Formula & Symmetry & System & experiment & Method & Remark & Result \\
\hline
PrEr3S6 (praseodymium erbium sulfide) & P21/m, monoclinic & at 300 K & - & DFT-r2SCAN & - & κ_lat 3.6 W/m-K; lattice thermal conductivity κ_pure of isotopically pure material 3.6 W/m-K; lattice thermal conductivity at a grain size of 100 nm 2.3 W/m-K; lattice thermal diffusivity (D_lat) 2.2 mm²/s; C_V/V 1.65 MJ/(m³ K); heat-capacity-weighted relative anharmonic linewidth (% of phonon frequency) 1.7 \\
wurtzite SiGe & P63mc, hexagonal & - & - & DFT-PBEsol & - & ΔE relative to the ZB phase 11.08 meV/atom \\
Nb7B6C3 & Cmmm, orthorhombic & - & - & DFT-r2SCAN & - & 11 component of the elastic stiffness tensor in Voigt notation 587 GPa; 12 component of the elastic stiffness tensor in Voigt notation 134 GPa; 13 component of the elastic stiffness tensor in Voigt notation 177 GPa; 22 component of the elastic stiffness tensor in Voigt notation 600 GPa; 23 component of the elastic stiffness tensor in Voigt notation 162 GPa; 33 component of the elastic stiffness tensor in Voigt notation 530 GPa \\
Fr2RbSb (francium rubidium antimonide) & P63/mmc, hexagonal & (0001) surface plane, 12.0 Å film & - & r2SCAN+D3(BJ) & - & surface electron affinity χ 1.48 eV \\
CdHgZn2S4 (cadmium mercury zinc sulfide) & Ama2, orthorhombic & - & - & Stillinger-Weber (force field) & - & v_t (polycrystal) 2.392 km s⁻¹; θ_D from elastic constants 283.6 K \\
Rb2TbScTe4 (rubidium terbium scandium telluride) & P2/m, monoclinic & electron trapped by its own lattice distortion & - & r2SCAN+rVV10 & no self-trapped carrier was found & polaron self-trapping energy 0.00 eV \\
borcarite Ca4Mg[B4O6(OH)6](CO3)2 & - & electron transport & - & HSE06 with spin–orbit coupling & - & Seebeck coefficient (1e+18 cm⁻³ doping, 900 K) -674 uV/K; Seebeck coefficient (1e+19 cm⁻³ doping, 900 K) -476 uV/K; Seebeck coefficient (1e+20 cm⁻³ doping, 900 K) -278 uV/K; Seebeck coefficient (1e+21 cm⁻³ doping, 900 K) -80 uV/K \\
C2H6Cl5TaTe & Cmc21, orthorhombic & at 3 GPa & C2H6Cl5TaTe (Cmc21) at ambient pressure: volume = 17.25 Å³/atom (100 K, diffraction) & HSE06+D3(BJ) & - & atomic volume 14.8 A^3/atom \\
Cu3Ti(PO4)4 & Pm, monoclinic & - & - & DFT-r2SCAN & - & energy above the ground-state hull 75 meV/atom; cohesive energy 5.09 eV atom⁻¹; density ρ 3.48 g/cm³ \\
C16H15NO2S & P-1, triclinic & - & - & r2SCAN+rVV10 & - & N 2p PDOS per atom integrated over occupied states 3.6; centre of gravity of the occupied N 2p states with respect to the top of the valence band -3.44 eV; S 3p PDOS per atom integrated over occupied states 3.5; centre of gravity of the occupied S 3p states with respect to the top of the valence band -3.35 eV \\
Rb2MnTe2 (rubidium manganese telluride) & Ibam, orthorhombic & - & volume = 39.08 Å³/atom (diffraction) & r2SCAN+rVV10 & - & atomic volume 38.7 A^3/atom \\
Ga4Bi3As (gallium bismuth arsenide) & P-43m, cubic & - & - & r2SCAN+rVV10 & - & α_s (opaque sample) 56 %; T_vis of a 10 nm film 33 %; avg. Im ε_inter for λ from 800 to 2500 nm 14 \\
InGa7As8 (indium gallium arsenide) & F-43m, cubic & at 300 K & - & DFT-r2SCAN & - & κ_lat 25 W/m-K; lattice thermal conductivity κ_pure of isotopically pure material 25 W/m-K; lattice thermal conductivity at a grain size of 100 nm 9.6 W/m-K; lattice thermal diffusivity (D_lat) 15 mm²/s; C_V/V 1.65 MJ/(m³ K); heat-capacity-weighted relative anharmonic linewidth (% of phonon frequency) 0.54 \\
NiV3S6 (nickel vanadium sulfide) & P-1, triclinic & - & - & DFT-HSE06 & - & calculated E_g (direct) 0.57 eV \\
Sr4MgZn2 intermetallic & R-3m, rhombohedral & - & - & DFT-r2SCAN & - & 11 component of the elastic stiffness tensor in Voigt notation 30.7 GPa; 12 component of the elastic stiffness tensor in Voigt notation 18.5 GPa; 13 component of the elastic stiffness tensor in Voigt notation 11.3 GPa; 33 component of the elastic stiffness tensor in Voigt notation 34.2 GPa; 44 component of the elastic stiffness tensor in Voigt notation 13.8 GPa; 14 component of the elastic stiffness tensor in Voigt notation 0.6 GPa \\
RbNaTl2Br4 (rubidium sodium thallium bromide) & P2/m, monoclinic & - & - & r2SCAN+rVV10 & - & electron DOS effective mass 0.92 mₑ; effective DOS N_c (T = 300 K) 2.2e+19 cm^-3; energy difference between the first and second conduction bands 0.50 eV; m_h 1.4 mₑ; hole density-of-states effective mass 1.5 mₑ; N_v at 300 K 4.5e+19 cm^-3 \\